Reported measurements

CsCuCl3 (β, hexagonal, P6122, Z = 6, 400 K) by measurement -> unit cell volume 827 Å³, or 27.57 Å³ per atom
TlCl (CsCl type, Pm-3m, 2 atoms per cell, 298 K) by measurement -> unit cell volume 56.18 Å³, or 28.09 Å³ per atom
Rb5Hg19 (defect BaAl4 type, tetragonal, I4/m, Z = 2) by measurement -> unit cell volume 1405 Å³, or 29.27 Å³ per atom
Ca3PbO (antiperovskite, Pm-3m, 5 atoms per cell) by measurement -> unit cell volume 113.9 Å³, or 22.77 Å³ per atom
Cu3Pt (ordered Cu3Au type, Pm-3m, Z = 1) by measurement -> unit cell volume 49.92 Å³, or 12.48 Å³ per atom
Lu4Os7Ge6 (U4Re7Si6 type, Im-3m, 34 atoms per cell) by measurement -> unit cell volume 566.8 Å³, or 16.67 Å³ per atom
V5Ge3 (D8_8 type, P63/mcm, Z = 2, hot-pressed specimen with 40 at-% Ge, X-ray diffraction) by measurement -> unit cell volume 227.1 Å³, or 14.20 Å³ per atom
HfMo2O8 (trigonal (α), P-31c, Z = 6, powder, X-ray diffraction) by measurement -> unit cell volume 1040 Å³, or 15.76 Å³ per atom
Be (hcp, P63/mmc, 2 atoms per cell) by measurement -> unit cell volume 16.22 Å³, or 8.11 Å³ per atom
Na2O (Fm-3m, 12 atoms per cell, diffraction) by measurement -> unit cell volume 171 Å³, or 14.25 Å³ per atom
NaTaCl6 (P21/c, Z = 4, diffraction) by measurement -> unit cell volume 842.4 Å³, or 26.33 Å³ per atom
NdScSi (I4/mmm, 12 atoms per cell, single crystal, single-crystal X-ray diffraction) by measurement -> unit cell volume 289 Å³, or 24.08 Å³ per atom
Yb4Cu2Sn5 (Pmmn, 22 atoms per cell, 293 K, diffraction) by measurement -> unit cell volume 541.1 Å³, or 24.60 Å³ per atom
C6H12O7N2Te (P-1, 56 atoms per cell, 120 K, diffraction) by measurement -> unit cell volume 521.3 Å³, or 9.31 Å³ per atom
DyInPd2 (Fm-3m, Z = 4) by measurement -> unit cell volume 303.5 Å³, or 18.97 Å³ per atom
CuF2 (P21/c, Z = 2, diffraction) by measurement -> unit cell volume 68.72 Å³, or 11.45 Å³ per atom
BaIn2P2 (P21/m, Z = 4, 90 K, diffraction) by measurement -> unit cell volume 538.3 Å³, or 26.92 Å³ per atom
Tl (bcc, Im-3m, 2 atoms per cell, high-temperature phase, above 230 C) by measurement -> unit cell volume 58.14 Å³, or 29.07 Å³ per atom
Li3As (Na3As type, P63/mmc, Z = 2) by measurement -> unit cell volume 129.4 Å³, or 16.18 Å³ per atom
UAs (Fm-3m, 8 atoms per cell, 300 K) by measurement -> unit cell volume 193 Å³, or 24.13 Å³ per atom
Al2Co3Si3O12 (Ia-3d, Z = 8, diffraction) by measurement -> unit cell volume 1505 Å³, or 9.41 Å³ per atom
Li (bcc, Im-3m, 2 atoms per cell, 293 K) by measurement -> unit cell volume 43.2 Å³, or 21.60 Å³ per atom
La3Ni4P4O2 (tetragonal Pr3Cu4P4O2-type, I4/mmm, 26 atoms per cell, 298 K, powder neutron diffraction) by measurement -> unit cell volume 421.1 Å³, or 16.20 Å³ per atom
Mg(HO)2 (P-3m1, 5 atoms per cell, four-circle X-ray diffraction) by measurement -> unit cell volume 40.64 Å³, or 8.13 Å³ per atom